DFT results

Gd<sub>5</sub>As<sub>2</sub>O<sub>10</sub>I in C2/m, calculated at 600 K by r2SCAN => cubic forces at classical thermal displacements percent of harmonic 21, four phonon percent of heat carrying phonons scattering 16, tunnelling percent of conductivity 34
Sr<sub>2</sub>La<sub>2</sub>O<sub>5</sub> (strontium lanthanum oxide) in Cmce by HSE06 => calculated least direct gap 4.95 eV
SrY3In4 in P4/mmm by r2SCAN => bulk modulus 53 GPa
La<sub>2</sub>Si<sub>3</sub>O<sub>9</sub> in C2/m by r2SCAN => gap slope with pressure 26.7 meV/GPa, calculated gap slope with log volume -4.35 eV, calculated least direct gap slope with log volume -4.35 eV, hydrostatic bulk modulus 163 GPa
C<sub>2</sub>H<sub>10</sub>N<sub>2</sub>O<sub>6</sub>P<sub>2</sub>Zn<sub>2</sub> in P2<sub>1</sub>/c, nitrogen vacancy defect (VN) by HSE06 => transition level above valence band (+1/-1) 3.87 eV, transition level below conduction band (+1/-1) 3.23 eV
ZrNi15Sn4 in P4/mmm by r2SCAN => shear modulus 85.7 GPa, Young's modulus 223 GPa, Poisson ratio 0.30, density 9.54 g/cm³, hydrostatic bulk modulus 187 GPa, universal anisotropy index 0.45
MgPH in C2, Na on Mg's site by r²SCAN, against HSE06's band edges => defect's acceptor level, above the valence-band top 0.43 eV, defect's deepest level, from the nearer band edge 0.43 eV
PdVS<sub>2</sub> (palladium vanadium sulfide) in P-6m2, (10-11)-oriented surface, Pd termination above S and, on the other side, V termination above S by r2SCAN => mean surface energy 1.11 J/m², mean tensile surface stress averaged over directions 1.1 N/m
Y-Sc-Al compound Y<sub>2</sub>ScAl<sub>6</sub> in P6/mmm by r2SCAN => resistivity times mean free path along worst axis 22.5 ×10⁻¹⁶ Ω m²
Co-Ni compound CoNi in Pm-3m by PBEsol => net magnetic moment 1.14 μB/atom; vs experiment: CoNi (alloy, Fm-3m): saturation moment per atom = 1.235 μB (magnetic induction)
SrZn3Al in I4mm by r2SCAN => interband ε2 (3 eV) 9.0, interband ε2 (5 eV) 4.0
HgGePAs in I2<sub>1</sub>2<sub>1</sub>2<sub>1</sub>, in the unit cell of CdGePAs by HSE06 => calculated smallest direct gap 0.200 eV
YCo<sub>4</sub>Si<sub>2</sub> (yttrium cobalt silicide) in P4<sub>2</sub>/mnm by r2SCAN => density 6.77 g/cm³
HfNbFe3Rh in P63mc by r²SCAN+DMFT at 600 K with a fixed double counting, paramagnetic => paramagnet's gap by DMFT 0.0 eV, largest instantaneous local moment along one axis by DMFT 1.97 μB, paramagnet's largest lasting local moment along one axis by DMFT 0.73 μB
zirconium carbosulfide MAX phase in P6<sub>3</sub>/mmc by r2SCAN => resistivity at 300 K (a) 13 μΩ cm, resistivity at 300 K (c) 27 μΩ cm; vs experiment: resistivity = 176 μΩ cm (211 MAX phase, hexagonal, ceramic, 99.2% dense, 293.15 K, four-probe)
HgSbOSe in C2 by r²SCAN0 => calculated smallest direct gap 2.691 eV
Cu<sub>2</sub>ZnCdV<sub>2</sub>O<sub>8</sub> in C2/m by PBEsol => lowest optical phonon at the zone centre (negative if imaginary) 50.91 cm⁻¹, mean electronic relative permittivity 6.706, long-wavelength refractive index (mean over directions) 2.590
Pnma YScO3(001) on P4mm BaTiO3(110) by r²SCAN+rVV10 => work of separation 2.82 J/m², shortest distance across 1.97 Å, interface dipole 0.272 eV
Sr<sub>3</sub>Al<sub>2</sub>Ge<sub>2</sub> (strontium aluminum germanide) in Immm by r2SCAN (remark: metallic, and in good metals electrons carry most of the heat) => electronic thermal conductivity by Wiedemann Franz at 300 K 11 W/(m K), bulk over shear modulus 1.34, longitudinal sound speed 4.78 km/s, transverse sound speed 2.92 km/s, mean sound speed 3.23 km/s, Debye temperature 315 K, minimum lattice thermal conductivity 0.64 W/(m K)
Cu<sub>2</sub>ScInO<sub>4</sub> (copper scandium indium oxide) in P-3m1, holes by r²SCAN with spin–orbit coupling (remark: The undoped crystal's own electrons and holes change the coefficient by 10 μV/K or more up to 10¹⁹ per cm³ at 900 K, and the second set's often at heavier doping and lower temperature too. Those values hang on the gap, and on giving electrons and holes the same relaxation time. r2SCAN usually makes a gap too narrow. HSE06 gives these bands a gap of 2.10 eV) => Seebeck coefficient at 600 K (doping 1e+18 per cm³) 857 μV/K, Seebeck coefficient at 600 K (doping 1e+19 per cm³) 660 μV/K, Seebeck coefficient at 600 K (doping 1e+20 per cm³) 461 μV/K, Seebeck coefficient at 600 K (doping 1e+21 per cm³) 262 μV/K
Mg-Au-In compound Mg<sub>8</sub>Au<sub>2</sub>In in C2/m by r2SCAN => mean Bader charge (Mg) 1.32 e, mean Bader charge (Au) -3.87 e, mean Bader charge (In) -2.84 e
Ni-Pt-Zn compound NiPtZn in Cm by r2SCAN => volume 13.0 Å³/atom
pyrochlore Y2Ge2O7 in Fd-3m by HSE06 => electronic permittivity 3.90, refractive index 1.97, birefringence 0.000, reflectance below the gap 0.107, electronic polarisability 14.3 Å³ per formula unit; vs experiment: Y2Ge2O7 (P41212): refractive index = 1.84
Ce<sub>2</sub>AcUO<sub>8</sub> (cerium actinium uranium oxide) in Pmmm by r²SCAN+U => mean Bader basin volume (Ce) 15.5 Å³, mean Bader basin volume (Ac) 19.8 Å³, mean Bader basin volume (U) 14.9 Å³, mean Bader basin volume (O) 13.0 Å³